Calculated properties

Bi<sub>2</sub>Te<sub>2</sub>S [#160] by HSE06 with spin-orbit coupling -> HSE06 single-axis weight of the spin polarisation at the bottom of the conduction band 50 %, HSE06 spin splitting at the conduction band minimum 51 meV, E<sub>g</sub> (HSE06+SOC) 0.50 eV, spin splitting at the top of the valence band with the HSE06 hybrid functional 70 meV, HSE06 conduction-band-edge Rashba constant 0.75 eV Å, overall single-axis fraction of the CBM spin texture (HSE06) 50 % [expt.: Bi2Te2S (R-3m): band gap = 0.22 eV (polycrystal, from the Seebeck coefficient against temperature)]
PbBiO<sub>2</sub>Br [#99] by HSE06 with spin-orbit coupling -> HSE06 single-axis weight of the spin polarisation at the bottom of the conduction band 50 %, HSE06 spin splitting at the conduction band minimum 36 meV, E<sub>g</sub> (HSE06+SOC) 2.81 eV, spin splitting at the top of the valence band with the HSE06 hybrid functional 139 meV, HSE06 conduction-band-edge Rashba constant 0.69 eV Å, overall single-axis fraction of the CBM spin texture (HSE06) 50 % [expt.: PbBiO2Br (alloy, I4/mmm): band gap = 2.47 eV (optical absorption edge)]
PbTeI<sub>6</sub> [#149] by HSE06 with spin-orbit coupling -> HSE06 single-axis weight of the spin polarisation at the bottom of the conduction band 57 %, HSE06 spin splitting at the conduction band minimum 2 meV, conduction-band split-off energy (HSE06) 0.617 eV, E<sub>g</sub> (HSE06+SOC) 1.33 eV, uniaxial share of the spin texture around the valence band maximum, calculated with HSE06 44 %, spin splitting at the top of the valence band with the HSE06 hybrid functional 43 meV
In<sub>2</sub>Se<sub>3</sub> [#160] by HSE06 with spin-orbit coupling -> HSE06 single-axis weight of the spin polarisation at the bottom of the conduction band 50 %, HSE06 spin splitting at the conduction band minimum 0.000 meV, E<sub>g</sub> (HSE06+SOC) 1.38 eV, spin splitting at the top of the valence band with the HSE06 hybrid functional 15 meV, HSE06 conduction-band-edge Rashba constant 0.09 eV Å, overall single-axis fraction of the CBM spin texture (HSE06) 50 % [expt.: band gap = 1.25 eV (alpha (3R), rhombohedral layered, 300 K, scanning tunnelling spectroscopy)]